Calculated properties

crystal  symmetry  case  measured  theory  volume [A^3/atom]
monoclinic CI3F3Si  #12  at 3 GPa  -  rVV10  23.4
tetragonal RuS2  #136  -  RuS2 (Pa-3): volume = 14.72 Å³/atom (diffraction)  LDA  16.6
monoclinic Sn2In2Te5  #8  -  -  HSE06  33.5
orthorhombic TaPt  #38  -  -  MACE-MPA-0 (machine-learned potential)  16.7